First-principles data

crystal, symmetry, system, method, emission energy Eem of Mn²⁺ [eV]
SrMgB2O5, Pbca, -, "a hybrid's calculation of manganese's light (HSE06 ΔSCF on r2SCAN+U's structure, scaled to measurement)", 2.02
HfCa2O4, Pbam, -, "a hybrid's calculation of manganese's light (HSE06 ΔSCF on r2SCAN+U's structure, scaled to measurement)", 1.59
MgGa2SiN4, Pmn21, -, "a hybrid's calculation of manganese's light (HSE06 ΔSCF on r2SCAN+U's structure, scaled to measurement)", 2.103
CaTeO3, P21, -, "a hybrid's calculation of manganese's light (HSE06 ΔSCF on r2SCAN+U's structure, scaled to measurement)", 1.855
Ag2Cd2P3S9, C2, -, "a hybrid's calculation of manganese's light (HSE06 ΔSCF on r2SCAN+U's structure, scaled to measurement)", 1.61
LuZnBePO4F4, Cm, -, "a hybrid's calculation of manganese's light (HSE06 ΔSCF on r2SCAN+U's structure, scaled to measurement)", 2
AgCdAsS3, P4322, ion: Mn2+, "a hybrid's calculation of manganese's light (HSE06 ΔSCF on r2SCAN+U's structure, scaled to measurement)", 1.46
MgAl2Se2S2, R-3m, -, "a hybrid's calculation of manganese's light (HSE06 ΔSCF on r2SCAN+U's structure, scaled to measurement)", 1.671
CdMg3S4, R-3m, -, "a hybrid's calculation of manganese's light (HSE06 ΔSCF on r2SCAN+U's structure, scaled to measurement)", 1.877
Mg4ZnO5, C2/m, -, "a hybrid's calculation of manganese's light (HSE06 ΔSCF on r2SCAN+U's structure, scaled to measurement)", 1.663